Simulation summary

compound; symmetry; case; theory; volume [Å³/atom]; expt.
Hf2RhAu3; P4mm; -; DFT-r2SCAN; 17.7; -
RbNa3Cu2As2; Pm; -; DFT-r2SCAN; 23.5; -
Hg2BrF3; C2/m; -; r2SCAN+rVV10; 17.7; -
Ti2WCu; P4/mmm; -; DFT-r2SCAN; 15.2; -
Tl2InPaTe4; P2/m; -; r2SCAN+rVV10; 34.2; -
Si3As2S3; Cmc21; -; r2SCAN+rVV10; 21.6; -
LiFeTaS3; P3m1; -; r2SCAN+rVV10; 16.3; -
SrAgGaN; P4/nmm; -; PET-MAD-S 1.6 (machine-learned potential); 19.1; -
Al2IrO6; P42/mnm; -; DFT-r2SCAN; 9.5; -
Sc3Ga2Al2N7; R3m; -; r2SCAN+D3(BJ)-ATM; 9.8; -
La4Sc2O; I4/mmm; -; mBEEF; 30.7; -
Ru2Al3; I4/mmm; -; AM05; 13.4; -
Rb2GeP2; Ibam; -; r2SCAN+rVV10; 30.4; -
UTeBr; Pmmn; -; r2SCAN+rVV10; 37.7; -
TiGeTe; P4/nmm; -; r2SCAN+rVV10; 19.2; -
NbPtSi; P63mc; -; DFT-HSE06; 15.3; NbPtSi (Pnma): volume 15.00 Å³/atom (diffraction)
paraelectric barium aluminate; -; -2.4% isotropic strain within the (0001) plane; DFT-r2SCAN; 14.3; unstrained BaAl2O4 (P6322): volume 14.82 Å³/atom (diffraction)
BaAu2(SO4)4; C2/m; -; DFT-r2SCAN; 16.5; -
beta-Cr2N; P-31m; -; PET-OMat-S (machine-learned potential); 9.6; volume 9.97 Å³/atom (diffraction)
Zr2Mo2C3; R-3m; -; DFT-r2SCAN; 12.7; -
Na5H4Cl; Immm; -; SevenNet-0 (machine-learned potential); 16.6; -
Y3IrPd2Sn3; P-62m; -; DFT-r2SCAN; 21.6; -
Ba2AgNiSb2; P-6m2; -; GAM; 32.4; -
Fr2CuScCl6; Fm-3m; -; r2SCAN+rVV10; 26.3; -